Simulation summary

cubic intermetallic ScCo2Sn in Pm-3m, cubic by GGA-PBEsol => volumetric mass density 7.994 g/cm3, mean nearest-neighbor separation 2.655 Å, a-axis length 6.161 Å
NiAs-type MgTe, Rh replacing Mg, on 1 of 18 sublattice sites by r2SCAN meta-GGA => ΔE_sub 2.44 eV
non-crystalline 47.8HfO2–43.5ZrO2–8.7Y2O3 (mol%) by r2SCAN+rVV10 (remark: a learned potential made the glass) => specific mass 7.24 g/cm3
CaYNi2Si4 in Amm2 by r2SCAN meta-GGA => average interband dielectric loss factor ε″ over the 800–2500 nm band 22
tetragonal FNa5O16Si4Tb4 in I-4, tetragonal, 300 K by r2SCAN meta-GGA => median velocity of the phonons responsible for heat conduction 2.8 km s⁻¹
rhombohedral sodium lithium scandium bromide Na2LiScBr6 in R3, rhombohedral by r2SCAN+rVV10 shifted to the HSE06 gap => direct absorption edge (α = 1 μm⁻¹) 4.66 eV, computed absorption threshold measured from the band-gap energy 0.08 eV, direct absorption edge (α = 10 μm⁻¹) 4.75 eV, direct contribution to the absorption coefficient at 589 nm 0.00 per μm, η_max of an ideal 0.5 μm thick solar cell (direct transitions only) 0.0 %
monoclinic BaC2O4·H2O in C2/m, monoclinic by r2SCAN meta-GGA => mean atomic volume 11.7 Å³/atom; vs observed: volume = 11.55 Å³/atom (293 K, diffraction)
CuInSeS in Cc, F on Se's site, in the growth that favours it most by r2SCAN with HSE06 band edges => ΔE_f(q = +1) with the Fermi energy at the VBM 0.45 eV, ΔE_f(q = 0) with the Fermi energy at the VBM 1.44 eV, ΔE_f(q = -1) with the Fermi energy at the VBM 2.54 eV
cubic lithium vanadium iron germanide LiVFeGe in F-43m, cubic by r2SCAN meta-GGA => volumetric mass density 6.43 g/cm3, energy relative to the most stable decomposition products 106 meV atom⁻¹, cohesive energy 3.90 eV atom⁻¹, D(E_F) 0.13 per eV per atom
monoclinic calcium vanadium oxide Ca2V3O8 in C2/m, monoclinic by r2SCAN+U with independent particles and r2SCAN+U's gap => spread in the absorption edge across light polarizations 0.33 eV, independent-particle electronic dielectric constant 5.43, α(589 nm) 3.71 per μm, maximum theoretical power conversion efficiency (PCE) of a solar absorber layer 50 nm thick 6.4 %
monoclinic Rb2CmO3 in C2/m, monoclinic by r2SCAN meta-GGA => formation energy with SOC -2.236 eV atom⁻¹, N(E_F) with SOC 0.58 per eV per atom
rhombohedral cobalt aluminum oxide Co5AlO8 in R-3m, rhombohedral by r2SCAN+U => electron eff. mass (ab plane) 1.0 m_e, electron effective mass along the c axis 1.2 m_e
ZrHf2Se4Te2 in P3m1 by r2SCAN+D3(BJ) => lowest optical phonon frequency at Γ (imaginary shown as negative) 17.34 cm^-1
tetragonal tantalum nickel silicide TaNi2Si2 in I4/mmm, tetragonal, lattice fixed to that of HfNi2Si2 by r2SCAN meta-GGA => density of electronic states g(E) within roughly 0.2 eV on either side of the Fermi level 0.441 states/eV per atom, intraband plasma frequency ω_p (isotropic average) 3.888 eV, unscreened plasma energy in the basal plane 3.719 eV, ħω_p,c 4.204 eV, direction-averaged resistivity scaling figure of merit (ρ_0λ) 15.41 10⁻¹⁶ Ω m², in-plane ρλ product 15.88 10⁻¹⁶ Ω m²
L12 Cu3Pd by r2SCAN meta-GGA => average phonon frequency of the Pd atoms 153 cm^-1, average phonon frequency of the Cu atoms 164 cm^-1
tetragonal rubidium silver iodide Rb4AgI5 in I4, tetragonal by r2SCAN+rVV10 => mean atomic volume 44.1 Å³/atom